Computed values

KNaS (No. 62), N on the S site by HSE → transition level above valence band (+2/+1) 0.95 eV, transition level below conduction band (+2/+1) 2.66 eV, transition level above valence band (+1/0) 1.32 eV, transition level below conduction band (+1/0) 2.29 eV, transition level above valence band (0/-1) 2.91 eV, transition level below conduction band (0/-1) 0.71 eV
SrGeO3 (No. 221) by DFT-LDA → bulk modulus 199 GPa; vs experimental value: bulk modulus = 203 GPa (powder, synchrotron X-ray diffraction at 22-55 GPa)
Cd4ZnSeTe4 (No. 119), neutral Te antisite on the Cd site (next to 2 Se and 2 Te), 30-atom cell by MS-B86bl → calculated gap between filled and empty levels 0.194 eV
Hg3SnH4 (No. 2) by r²SCAN → field gradient Vzz (Sn) 8.60 ×10²¹ V/m², field gradient's asymmetry (Sn) 0.42
Y6O6(CN2)2Se (No. 164) by r²SCAN → bulk modulus 125 GPa
NbV2 (No. 194) by PET-OMAD-S (machine-learned potential) → formation energy -0.01 eV per atom
LaMg9Zn3 (C2/m) by r²SCAN → colour CIELAB (L*) 90, colour CIELAB (a*) 1, colour CIELAB (b*) 1, colour CIELAB (C*) 1
Nb4CoAs (P4/mcc) by r²SCAN → electrons per atom (filled shells, As 4p) 3.5, band centre from the Fermi level (filled shells, As 4p) -4.99 eV
SrMnO2I (No. 63) by r2SCAN+U → sizes of spin moments (with spin-orbit coupling, Mn) 3.24 μB
ScPd14In (No. 123) by r²SCAN → quadrupole coupling size (In) 7.52 MHz, highest NQR line (In) 1.25 MHz
In3GaAsSb3 (No. 6) by GGA-PBEsol → volume 31.5 Å³ per atom
LaSbSiO6 (P6322) by r2SCAN, at 300 K with vibrations → volume at 300 K with vibrations by r2SCAN 12.71 Å³ per atom